Within HISS, SnVGe2 (space group Pmc21) is found to have a cell volume per atom of 19.9 A^3/atom.
MnPS$_{3}$ (space group C2/m) was studied in GW (G₀W₀@r2SCAN), where its calculated minimum direct band gap equals 3.19 eV, its calculated energy gap including spin-orbit interaction equals 3.12 eV, its quasiparticle renormalization factor Z at the VBM equals 0.75 and its quasiparticle residue at the bottom of the conduction band equals 0.74. Experiment gives it an optical gap of 2.94 eV (with localised transitions between d levels at lower energies, at 5 K) and a band gap of 3.0 eV.
Tl$_{4}$SnSe$_{3}$ (thallium tin selenide) (space group I4/mcm) was studied in r2SCAN+rVV10, where its α$_{s}$ (opaque sample) equals 52 %, its visible transmittance T$_{vis}$ at a film thickness of 10 nm equals 19 %, its spectral width of the hyperbolic regime equals 0.00 eV and its average imaginary part of the interband relative permittivity (800–2500 nm) equals 7.1.
Within r²SCAN, La$_{5}$In$_{3}$S (lanthanum indium sulfide) (space group P$\bar{1}$) is found to have a magnetization M of 0.07 μB/atom.
NaSrInF$_{6}$ (sodium strontium indium fluoride) (space group P$\bar{3}$1c) was studied in r²SCAN, where its energy separation ΔE to the next valence band equals 0.00 eV.
Within r²SCAN, GaBa$_{2}$SbO$_{6}$ (space group Fm$\bar{3}$m) is found to have a square root of the per-axis mean-square displacement (MSD) of Ba at 298 K of 0.067 Å, a square root of the per-axis mean-square displacement (MSD) of Ga at 298 K of 0.064 Å, a square root of the per-axis mean-square displacement (MSD) of Sb at 298 K of 0.050 Å and a square root of the per-axis mean-square displacement (MSD) of O at 298 K of 0.079 Å.
The 99Ru Mössbauer parameters of Sr$_{6}$AlRu$_{2}$O$_{12}$ (strontium aluminum ruthenium oxide) (space group C2/m) was studied in r²SCAN, where its Ru Mössbauer isomer shift with respect to ruthenium metal equals -0.11 mm/s, its electric quadrupole interaction parameter eQV_zz for ruthenium equals 0.21 mm/s, its main component V$_{zz}$ of the EFG tensor at Ru equals 2.68 ×10²¹ V/m² and its quadrupole asymmetry parameter for ruthenium equals 0.92.
Ga$_{2}$YLaCa$_{2}$O$_{8}$ (space group P2$_{1}$/m) was studied in HSEsol, where its calculated minimum direct band gap equals 5.24 eV, its theoretical density equals 4.74 g cm⁻³ and its E$_{compound}$ − E$_{competing}$ phases equals 6 meV per atom.
Within MACE-MPA-0 (machine-learned potential), the V-Nb compound V$_{2}$Nb$_{5}$ (space group R$\bar{3}$m) is found to have an E$_{form}$ of 0.05 eV per atom.
CaNi3As2 (space group C2/m) was studied in r²SCAN, where its worst-axis ρ$_{0λ}$ equals 22.8 ×10⁻¹⁶ Ω m².
amorphous Hf$_{0.72}$Si$_{0.28}$O$_{1.53}$N$_{0.31}$ was studied in r2SCAN with HSE06's shift (remark: a learned potential made the glass), where its calculated Tauc gap energy E$_{T}$ equals 4.43 eV and its index of refraction at 633 nm equals 2.065.
Within HSE06 with spin–orbit coupling, valence-band holes in Mo$_{3}$Ag$_{2}$Te$_{3}$O$_{16}$ (space group C2) (remark: The holes are so heavy that they may hop rather than move in bands, which the calculation assumes) is found to have a Seebeck coefficient α for a doping density of 1e+18/cm³ at 900 K of 786 uV/K, a Seebeck coefficient α for a doping density of 1e+19/cm³ at 900 K of 587 uV/K, a Seebeck coefficient α for a doping density of 1e+20/cm³ at 900 K of 389 uV/K and a Seebeck coefficient α for a doping density of 1e+21/cm³ at 900 K of 189 uV/K.
Within GGA-PBEsol, a neutral Pd-on-Sc antisite in Sc2PdCu (space group Fm-3m) (32-atom cell, from the pure elements) is found to have an E$_{form}$ of 0.21 eV.
Within r2SCAN+rVV10, the tetragonal Pd$_{4}$S (100)/orthorhombic BeAl$_{2}$O$_{4}$ (101) interface (remark: this method failed a lab check: work of separation) is found to have an interface separation energy of 1.54 J m-2.
Within r²SCAN, Mg2In3Sn3 (space group Pmmm) is found to have an electron occupation of the 5p subshell per tin atom of 2.7 and an occupied Sn 5p band centre relative to E$_{F}$ of -3.02 eV.
Within HSE, Cs$_{2}$H$_{2}$SSe (space group Pm) (in the Rb$_{2}$H$_{2}$SSe lattice) is found to have a calculated E$_{g}$^dir of 4.094 eV.
Within r²SCAN, Ti5Mn4Ir (space group P4/mmm) is found to have an electronic DOS at the Fermi energy of 0.67 per eV per atom.
Within r2SCAN+rVV10, Ba$_{2}$RhCuN (barium rhodium copper nitride) (space group P4/mmm) is found to have a bulk elastic modulus of 64 GPa.
Within HSE, CuCd$_{2}$GaSe$_{4}$ (copper cadmium gallium selenide) (space group I$\bar{4}$) (biaxial ε$_{∥}$ = -1.2%, (110) plane) (remark: without LO-TO splitting) is found to have a highest Γ-point phonon frequency of 249 cm^-1.
YOF (space group Pnma) was studied in HSE, where its calculated E$_{g}$ equals 6.66 eV. As measured, YOF (R-3m) has a band gap of 7.2 eV (powder).
Mg$_{3}$ZnO$_{4}$ (magnesium zinc oxide) (space group Cm) was studied in r²SCAN, where its specific heat capacity at 300 K equals 0.739 J/g·K.
the Ta-Rh-Co-Zn compound TaRhCoZn (space group I$\bar{4}$m2) was studied in r²SCAN, where its lowest zone-center optical phonon frequency (negative if imaginary) equals 143.1 cm^-1.
the Sr-La-Mg compound Sr$_{5}$LaMg$_{6}$ (space group Immm) was studied in r²SCAN, where its shear modulus equals 13.1 GPa, its tensile modulus equals 32.8 GPa, its lateral contraction ratio ν equals 0.26, its theoretical density equals 2.78 g cm⁻³, its bulk modulus of elasticity equals 22.3 GPa and its elastic anisotropy index Aᵁ equals 2.2.
Within r2SCAN with spin–orbit coupling, FeZnSb$_{2}$ (iron zinc antimonide) (space group P$\bar{3}$m1) is found to have a Fe orbital magnetic moment (spin quantization axis along a) of 0.086 Bohr magnetons.
RhPdGe$_{2}$ (rhodium palladium germanide) (space group Pmn2$_{1}$) was studied in r²SCAN, where its small-sphere absorption in water over the 400–700 nm range equals 11 μm²/μm³ and its small-sphere absorption in water over the 700–1350 nm range equals 4.0 μm²/μm³.
Within r²SCAN, the Pt-Cu compound Pt$_{4}$Cu$_{5}$ (space group I4/mmm) is found to have a DOS at E$_{F}$ with SOC of 0.61 per eV per atom and an atomisation energy per atom including spin-orbit effects of 4.58 eV per atom.
A vacant Y site (Va$_\text{Y}$) in SrYAuSe$_{3}$ (strontium yttrium gold selenide) (space group Pnma) (at the defect's most favorable μ limit) was studied in r2SCAN+rVV10 with HSE06 band edges, where its ΔE$_{f}$(q = -3) with the Fermi energy at the VBM equals 2.90 eV.
Within HISS, Hg$_{2}$Mg$_{2}$SSe$_{3}$ (space group P3m1) (biaxial ε$_{∥}$ = -3%, (10$\bar{1}$0) plane) is found to have a cell volume per atom of 25.8 A^3/atom.
Na$_{3}$Cu(NO$_{3}$)(P$_{2}$O$_{7}$)·3H$_{2}$O (space group P2$_{1}$/m) was studied in r2SCAN and HSE06, where its strongest IR peak position equals 3405 cm^-1, its integrated molar absorption coefficient of the strongest IR band equals 2635 km/mol, its ΣI_IR equals 16712 km/mol and its maximum polar LO phonon wavenumber equals 3736 cm^-1.
Within r²SCAN, the Ca-Rh-Pd-Zn compound Ca$_{2}$RhPdZn (space group Imm2) is found to have a CIELAB lightness of 75, an a* of 2, a b* of 3 and a metric chroma C*$_{ab}$ of 3.
Within HSE, a (001)-oriented surface of PbZrO$_{4}$ (lead zirconium oxide) (space group I4$_{1}$/a) (top layer 2 O, then PbZr, from the bulk band edges) is found to have a surface EA of 5.07 eV.
ReSr$_{2}$O$_{3}$N (space group Cmcm) was studied in r²SCAN, where its strontium 4d density of states at the Fermi energy per eV per strontium atom equals 0.048, its rhenium 5d density of states at the Fermi energy per eV per rhenium atom equals 1.36, its oxygen 2p density of states at the Fermi energy per eV per oxygen atom equals 0.15 and its nitrogen 2p density of states at the Fermi energy per eV per nitrogen atom equals 0.070.